When NiAgSn6 intermetallic in R-3 is calculated with r2SCAN meta-GGA, the calculated band-gap energy is 0.00 eV.

We ran HSE03 on Mg2Zr2Ag intermetallic in I4/mmm and found that its calculated band-gap energy is 0.00 eV.

We ran HSE06+D3 on MnBr2 in P-3m1 (remark: D3 may have made this false) and found that its calculated band-gap energy is 4.57 eV. Measurements on MnBr2 (P-3m1) find a band gap of 4.4 eV (film, 1 layer, 1.7 K, scanning tunnelling spectroscopy).

We ran HSE06 hybrid DFT on Tl3Nd2DyS6 in C2/m (remark: 4f levels left out) and found that its calculated band-gap energy is 2.18 eV.

We ran GAM on molybdenum mononitride (MoN) in I4/mmm (in the unit cell of CrN) and found that its calculated band-gap energy is 0.00 eV. As measured, unstrained MoN (phase not stated) has a band gap of 0 eV (a metal, no gap).

When TiSeS4 in P2/m (ε_biax = -2.4% in the (100) plane) is calculated with r2SCAN0, the calculated band-gap energy is 1.70 eV.

We ran r2SCAN meta-GGA on the (101) surface of manganese iron boride Mn2FeB2 in P4/mbm (7.7 Å slab) and found that its calculated band-gap energy is 0.00 eV.

We ran r2SCAN meta-GGA on Zr3Fe8Ga intermetallic in P3m1 and found that its calculated band-gap energy is 0.00 eV.

When the cadmium palladium bromide CdPdBr5 in C2/c is calculated with HSE06 hybrid DFT, the calculated band-gap energy is 0.00 eV.

We ran HSE06 hybrid DFT on CdSe in Fm-3m (+1.2% biaxial strain in the (110) plane) (remark: doubtful) and found that its calculated band-gap energy is 0.46 eV. Experimentally, unstrained CdSe (P63mc) has a band gap of 1.73 eV (bulk).

When Cs2Rb2CdAs2 in R-3m is calculated with HSE06 hybrid DFT, the calculated band-gap energy is 1.14 eV.

We ran HSE06 hybrid DFT on BaAgLiSe2 in Cmme and found that its calculated band-gap energy is 2.30 eV.

We ran HSE06+D3(BJ) on the gold gallium telluride AuGaTe2 in P1 (ε_biax = +1% in the (001) plane) and found that its calculated band-gap energy is 0.93 eV.

When CuNpPO in P4/nmm (uniaxial strain ∥ [001]: +2.4%, transverse dimensions constant) is calculated with PBEsol+SOC, the calculated band-gap energy is 0.00 eV.

When B2 YAu in Pm-3m is calculated with r2SCAN meta-GGA, the calculated band-gap energy is 0.00 eV.

When the (100) surface of hafnium tantalum niobium oxide Hf2TaNbO8 in Cmm2 (10.2 Å slab) is calculated with HSE12s, the calculated band-gap energy is 0.00 eV.

We ran HSE06 hybrid DFT on Rb2Cu2SeS in P-6m2 and found that its calculated band-gap energy is 1.24 eV.

We ran HSE06 hybrid DFT on manganese dioxide (MnO2) in Pnnm (4.5 GPa) (remark: doubtful) and found that its calculated band-gap energy is 1.13 eV. When MnO2 (phase not stated) at ambient pressure is measured, the band gap is 0.25 eV.

We ran HSE06 hybrid DFT on CaTaNbO4 in Pma2 and found that its calculated band-gap energy is 2.03 eV.

We ran HSE06 hybrid DFT on RbSrBi in P4/nmm and found that its calculated band-gap energy is 1.19 eV.

When the barium lanthanum gallium oxide BaLaGaO4 in P2_1/m is calculated with HSE06 hybrid DFT, the calculated band-gap energy is 5.19 eV.

When LaTeCl in Pnma is calculated with HSE06 hybrid DFT, the calculated band-gap energy is 1.54 eV.

When C6H5Ag2ClO5S in P21/c is calculated with HSE06 hybrid DFT, the calculated band-gap energy is 3.60 eV.

When antiperovskite tetramanganese nitride in Pm-3m (3 GPa) is calculated with PBEsol+SOC, the calculated band-gap energy is 0.00 eV.